First-principles data

ZnPt(CN)₄ (P4₂/mcm, No. 132) by r2SCAN => total (electronic + ionic) dielectric constant 3.4
Be₂Zn₃S₄Se (I4̄m2, No. 119), +3.6% [100]/[001] shear strain by PBEsol => total (electronic + ionic) dielectric constant 8.5
rock-salt BaSe by PBEsol => total (electronic + ionic) dielectric constant 13.7; vs experiment: static permittivity = 10.7
Ag₂BiO₃ (Pnn2, No. 34) by r2SCAN => total (electronic + ionic) dielectric constant 21.2
Ag₂ScGaSe₄ (I4̄, No. 82) by r²SCAN and r²SCAN+rVV10 => total (electronic + ionic) dielectric constant 9.8
Ca3Al2O6 (I4/mmm) by PBEsol => total (electronic + ionic) dielectric constant 18.0; vs experiment: Ca3Al2O6 (Pa-3): static permittivity = 14.5 (ceramic, microwave frequency, sintered at 1425 C)
monoclinic Ag₂CO₃ by r2SCAN => total (electronic + ionic) dielectric constant 12.5
KZnBe₃F₉ (P6̄c2, No. 188) by r2SCAN => total (electronic + ionic) dielectric constant 4.5
Rb₂SeBr₄ (I4/mmm, No. 139), +2% (110) biaxial strain by SG4 => total (electronic + ionic) dielectric constant 7.5
BiCu₃O₂(SeO₃)₂Cl francisite by RPBE => total (electronic + ionic) dielectric constant 21.1
SrCaAuSb (F-43m) by r²SCAN and r²SCAN+rVV10 => total (electronic + ionic) dielectric constant 35.7
distorted inverse spinel LiCuVO₄ by r²SCAN+D4, with HSE06's ε∞ => total (electronic + ionic) dielectric constant 11.4; vs experiment: static permittivity = 7.4 (single crystal, along a, 2 K, linear background of quasi-static polarisation loops)
Ca₄Bi₂O₉ (P3̄c1, No. 165) by r²SCANh => total (electronic + ionic) dielectric constant 10.6
DyZnPO (R-3m) by r2SCAN => total (electronic + ionic) dielectric constant 17.5
CaCo(CO₃)₂ (R3̄, No. 148) by r²SCAN+U and HSE06 => total (electronic + ionic) dielectric constant 7.9
Sr₂SbSnAs (P2₁/m, No. 11) by PBEsol (remark: doubtful) => total (electronic + ionic) dielectric constant 17.0
BaSr₂MgSi₂O₈ (P3̄m1, No. 164) by r2SCAN => total (electronic + ionic) dielectric constant 15.5
Na₅NpO₆ (C2/m, No. 12) by r2SCAN => total (electronic + ionic) dielectric constant 11.2
CdGaAlSTe2Se (P1) by r2SCAN => total (electronic + ionic) dielectric constant 9.8
La₅GaTe₈ (I4̄, No. 82) by r²SCAN and r²SCAN+rVV10 => total (electronic + ionic) dielectric constant 32.0
SnS (I4/m, No. 87) by PBEsol (remark: doubtful) => total (electronic + ionic) dielectric constant 18.2; vs experiment: SnS (orthorhombic, distorted NaCl, Pnma): static permittivity = 32
LiTaF₆ (C2/m, No. 12) by r2SCAN => total (electronic + ionic) dielectric constant 5.8
CsRbNaAlH6 (F-43m), -1% biaxial strain in the (001) plane by PBEsol => total (electronic + ionic) dielectric constant 8.5
BeSnN₂ (I4̄2d, No. 122) by r2SCAN => total (electronic + ionic) dielectric constant 11.6